Simulation summary

Within DFT-r2SCAN, tetragonal Ba₃Sc₂O₇ [I4/mmm] is found to have a magnetization M of 0.17 μB/atom. Mg2AgGa2 [C2/m] was studied in DFT-r2SCAN, where its wavelength of the dip in R(λ) equals 740 nm and its reflectance at the local minimum of the reflection spectrum equals 62 %. Within r²SCAN+U, trigonal K₃Mg₂VF₉ [P3̄m1] is found to have an avg. Bader charge (K) of 0.89 e, an avg. Bader charge (Mg) of 1.79 e, an avg. Bader charge (V) of 1.61 e and an avg. Bader charge (F) of -0.87 e. Within DD-RSH-CAM, the Al_Zn defect in orthorhombic HgZn₂S₃ [Fdd2] (site 8a at 0 0 1.0) is found to have a (1+/0) level relative to the valence band maximum of 2.59 eV and a (1+/0) level's depth below the conduction band minimum of 0.02 eV. The As_Se defect in cristobalite-like GeSe₂ [I4̄2d] was studied in DFT-HSE06, where its zero-phonon energy for hole capture at a centre of charge -1 equals 1.38 eV, its lattice reorganization energy λ (h⁺ capture, initial q = -1) equals 0.26 eV, its average phonon energy ⟨ħω⟩ for hole trapping at a defect of charge -1 equals 31 meV, its lower-bound Huang-Rhys factor for capture of a hole by the defect with charge -1 equals 8.3, its ΔEb (classical, nonradiative hole capture, q = -1) equals 1.24 eV and its Eem (radiative h⁺ capture, initial charge -1) equals 1.13 eV. monoclinic Ag₂PdF₄ [P2₁/c] was studied in DFT-r2SCAN, where its hole effective mass at 16 degrees from the crystallographic c direction equals 1.6 m_e, its hole effective mass along the b axis equals 2.2 m_e and its m* of holes at 16° from the normal to (100) equals 3.3 m_e. monoclinic Y₃Fe₂Ge₄ [C2/m] was studied in DFT-r2SCAN, where its stiffness matrix element C46 equals 10.5 GPa. Within DFT-HSE06, monoclinic LiGeSbTe₃ [P2₁/m] is found to have a calculated bandgap energy of 0.97 eV. orthorhombic Al₅Sb₃Te₃ [Pmm2] was studied in derived from G0W0@HSE06, where its ΔEg (G₀W₀ − HSE06) equals 0.53 eV. Within DFT-r2SCAN, orthorhombic SrAuZn₂Ga [Imm2] is found to have a (ρλ)_max (worst transport axis) of 15.5 ×10⁻¹⁶ Ω m². Within r²SCAN+rVV10, P63/mmc CrSb(10-10) on P63/mmc WS2(0001) (remark: this method failed a lab check: work of separation) is found to have an ideal work of separation (W_sep) of 0.319 J m⁻². Within r²SCAN+rVV10, FrK2TaTe4 [I-42m] is found to have a valence-band separation Ev1 − Ev2 of 0.15 eV. monoclinic Tl₃Cr₂HfS₆ [C2/m] was studied in DFT-HSE06, where its calculated bandgap energy equals 0.00 eV. Within DFT-r2SCAN, tetragonal BaY₂Zn₃ [P4/mmm] is found to have a CIELAB lightness of 77, an a* of -1, a b* coordinate in CIELAB colour space of 2 and a chroma in the CIE L*a*b* colour space of 2. Within DFT-r2SCAN, Ag2Cr2SnS6 [C2/m] is found to have an average on-site force constant of Ag of 82 N/m, an average on-site force constant of Cr of 196 N/m, an average on-site force constant of Sn of 180 N/m and an average on-site force constant of S of 150 N/m. Within DFT-r2SCAN, Nb2NiSi2 [Immm] is found to have a V/N of 14.1 Å^3/atom. SrBiOsO6 [P-31c] was studied in DFT-r2SCAN, where its dNN(Os–O) equals 1.90 Å, its dNN(Bi–O) equals 2.26 Å and its dNN(Sr–O) equals 2.53 Å. Within DFT-r2SCAN, monoclinic Ag₃ZnSn [P2₁/m] is found to have a stiffness matrix element C44 of 31.6 GPa, a stiffness matrix element C55 of 35.6 GPa, a stiffness matrix element C66 of 23.0 GPa, a stiffness matrix element C15 of -1.8 GPa, a stiffness matrix element C25 of -0.6 GPa and a stiffness matrix element C35 of 5.8 GPa. Within DFT-r2SCAN, rhombohedral AuVS₂ [R3̄m] is found to have a DOS(EF) (with SOC) of 0.16 per eV per atom. orthorhombic Pr₂Pd₃Ge₅ [Ibam] was studied in DFT-r2SCAN, where its ΔEf equals -0.78 eV per atom. beta-TeO2 [Pbca] was studied in r²SCAN+rVV10, where its 5s-projected electron count per Te site in the occupied bands equals 1.4, its VBM-referenced center of mass of the occupied Te 5s partial DOS equals -8.45 eV, its 5p-projected electron count per Te site in the occupied bands equals 1.9, its VBM-referenced center of mass of the occupied Te 5p partial DOS equals -4.66 eV, its 2p-projected electron count per O site in the occupied bands equals 5.0 and its VBM-referenced center of mass of the occupied O 2p partial DOS equals -3.18 eV. Within DFT-r2SCAN, orthorhombic LaScO₂Se [Cmcm] (+3.6% uniaxial strain along [100], other dimensions held) is found to have a strain energy Es of 11.22 meV per atom and an applied uniaxial stress (σ > 0 for tension) of 5.621 GPa. Within r²SCAN+rVV10, La4YTe5 [I4/mmm] is found to have an avg. Bader charge (La) of 1.47 e, an avg. Bader charge (Y) of 1.69 e and an avg. Bader charge (Te) of -1.51 e. Within DFT-r2SCAN, tetragonal CuAlCl₄ [I4̄] is found to have a V/N of 24.9 Å^3/atom. When CuAlCl4 (Pna21) is measured, the volume is 25.06 Å³/atom (293 K, diffraction).